| Compound | Symmetry | System | lab value | Functional | Remark | Result |
|---|---|---|---|---|---|---|
| monoclinic VTiCa2O6 | C2/m | - | - | r²SCAN+U | - | largest spin moment within a sphere 0.76 μB |
| tetragonal B2AsP | P-4m2 | - | - | r2SCAN | signs depend on the cell's orientation | Pockels coefficient (r13) 0.29 pm/V; Pockels coefficient (r51) 0.28 pm/V |
| WMo8 | I4/mmm | - | - | AM05 | - | calculated band gap 0.00 eV |
| cubic Fe4Y3Si4 | I-43m | - | - | r²SCAN + SOC | - | orbital moments (spins along a, Y) -0.002 μB; orbital moments (spins along a, Fe) 0.064 μB |
| Ag(111) on TiSi2(001) (C49 structure) | - | - | - | r²SCAN+rVV10 | - | work of separation 2.03 J/m²; work of adhesion (at most twice the metal's surface energy) 2.03 J/m²; contact angle 50 degrees; spacing 2.14 Å |
| omega-titanium | - | +1% [0001] uniaxial strain | unstrained Ti (P63/mmc): volume = 17.64 Å³/atom (diffraction) | r2SCAN | - | volume 17.1 Å³ per atom |
| SrIrAs2 | R-3m | - | - | r2SCAN | - | interband ε2 (0.5 eV) 30; interband ε2 (0.75 eV) 30; interband ε2 (1 eV) 13; interband ε2 (1.25 eV) 5.9; interband ε2 (1.5 eV) 5.3; interband ε2 (2 eV) 11 |
| tetragonal SnCo2La2Si | P4mm | - | - | r2SCAN | - | unscreened plasma energy of free electrons 2.56 eV; least unscreened plasma energy over polarisations 1.44 eV; lowest plasmon 13.67 eV; sunlight absorbed by an opaque piece 53 %; daylight through a 10 nm film 31 %; width of hyperbolic range 0.00 eV |
| orthorhombic C5BCl2MnO5 | Fdd2 | at p = 2 GPa | - | r²SCAN+rVV10 | - | electron effective mass 1.98 electron masses |
| cubic In2Ti6C | Fm-3m | - | - | r2SCAN | - | mean Bader basin volume (Ti) 13.3 Å³; mean Bader basin volume (In) 27.9 Å³; mean Bader basin volume (C) 14.2 Å³ |
| hexagonal CeLaH2Br4 | P-6m2 | - | - | HSE06 | - | calculated band gap 4.17 eV |
| orthorhombic NbTaZr2Ge2 | Immm | biaxial ε_∥ = -1.5%, (001) plane | - | PET-OMat-S (machine-learned potential) | - | energy relative to the unstrained cell 8.904 meV/atom; mean in-plane stress, positive in tension -5.089 GPa |
| ErCoSi | Pnma | (100) surface, ending in Si over Co | - | r2SCAN | - | work function 4.67 eV |
| alpha-phosphorus heptasulfide | - | - | - | r²SCAN+rVV10 | - | magnetic moment 0.00 μB per atom |
| monoclinic MgCuYSe3 | P2_1/m | holes | - | r²SCAN + SOC | The undoped crystal's own electrons and holes change the coefficient by 10 μV/K or more up to 10¹⁸ per cm³ at 900 K, and the second set's often at heavier doping and lower temperature too. Those values hang on the gap, and on giving electrons and holes the same relaxation time. r2SCAN usually makes a gap too narrow | highest power factor over relaxation time (300 K) 11 ×10¹⁰ W/(m K² s); highest power factor over relaxation time (600 K) 17 ×10¹⁰ W/(m K² s); highest power factor over relaxation time (900 K) 21 ×10¹⁰ W/(m K² s) |
| melt-quenched amorphous Se79As16P5 | - | - | - | r²SCAN with HSE06's shift | a learned potential made the glass; this method failed a lab check: Tauc gap, between like materials | calculated Tauc gap 1.517 eV |
| trigonal TaHfYO6 | P-31c | - | - | SOGGA11 | - | electron effective mass 1.29 electron masses |
| Ga2ThBr6 | Pnnm | - | - | r²SCAN+rVV10 | - | energy above hull 98 meV/atom; cohesive energy 3.65 eV/atom; density 4.43 g/cm³; formation energy with spin-orbit coupling -1.277 eV/atom |
| monoclinic NpLa2Rb2S6 | C2/m | - | - | r²SCAN+rVV10 | - | energy above hull 44 meV/atom; cohesive energy 5.12 eV/atom; density 4.15 g/cm³; formation energy with spin-orbit coupling -2.075 eV/atom |
| zinc-blende GaAs | F-43m | - | band gap = 1.42 eV (zincblende, 297 K, earlier measurement quoted from literature) | HSE06+D3 | - | calculated band gap 1.61 eV |
| tetragonal Co2CaO4 | I4_1/a | - | - | r²SCAN+U | - | nearest neighbours (Co–O) 1.83 Å; nearest neighbours (Ca–O) 2.40 Å |
| monoclinic vanadium tetraphosphide | C2/c | - | - | r2SCAN | - | plasma frequency 2.14 eV; rms Fermi velocity 3.44 ×10⁵ m/s; resistivity times mean free path 40.7 ×10⁻¹⁶ Ω m²; lowest plasma frequency 1.71 eV; highest plasma frequency 2.77 eV; resistivity times mean free path along best axis 29.7 ×10⁻¹⁶ Ω m² |
| orthorhombic Ga3YLa | Cmcm | - | - | r2SCAN | - | mean Bader charge (La) 1.45 e; mean Bader charge (Y) 1.60 e; mean Bader charge (Ga) -1.02 e |
| Ca6ZrSe8 | Fm-3m | - | - | r²SCAN+rVV10 | - | vibrational free energy (50 K) 28 meV/atom; vibrational free energy (100 K) 24 meV/atom; vibrational free energy (200 K) 4 meV/atom; vibrational free energy (298 K) -27 meV/atom; vibrational free energy (600 K) -165 meV/atom; vibrational free energy (1000 K) -408 meV/atom |